DFT results

- TiNbMo in P-3m1: DFT-r2SCAN V/N 17 Å3/atom
- Th₂CdAl₃ in P6/mmm, no. 191: DFT-r2SCAN V/N 24 Å3/atom
- HfRuPtSi₂ in I4̄m2, no. 119: PET-OMAD-S (machine-learned potential) V/N 15 Å3/atom
- TiHg in P4/nmm: DFT-PBEsol V/N 18 Å3/atom [measured: TiHg (P4/mmm): volume = 18.29 Å³/atom (diffraction)]
- cubic double perovskite strontium aluminum tantalate: DFT-r2SCAN V/N 12 Å3/atom
- NiAs-type nickel(II) telluride in P6₃/mmc, no. 194: DFT-PBEsol V/N 18 Å3/atom [measured: volume = 18.15 Å³/atom (diffraction)]
- HfIr3 in Pm-3m: DFT (LDA) V/N 15 Å3/atom [measured: volume = 15.13 Å³/atom (diffraction)]
- KAg2As4 in I4/mmm: DFT-PBE V/N 27 Å3/atom
- Mg₂Ir₂SbAs in P4̄m2, no. 115: DFT-r2SCAN V/N 19 Å3/atom
- Fe₂AuF₃ in C2, no. 5: r2SCAN+U V/N 20 Å3/atom
- Ba₂MnSbO₆ in I4/mmm, no. 139: DFT-r2SCAN V/N 13 Å3/atom
- Rb₂CdCl₂F₂ in I4/mmm, no. 139: r2SCAN+rVV10 V/N 23 Å3/atom
- RbSrTaO₄ in P4/nmm, no. 129: DFT-HSE06 V/N 16 Å3/atom
- NaLaTiO₄ in P4/nmm, no. 129: DFT-HSE06 V/N 13 Å3/atom
- BaSr₃SbI₅ in Cm, no. 8: r2SCAN+D3 V/N 46 Å3/atom
- alpha-lithium aluminate: DFT-PBE V/N 8 Å3/atom [measured: LiAlO2 (P41212): volume = 10.52 Å³/atom (diffraction)]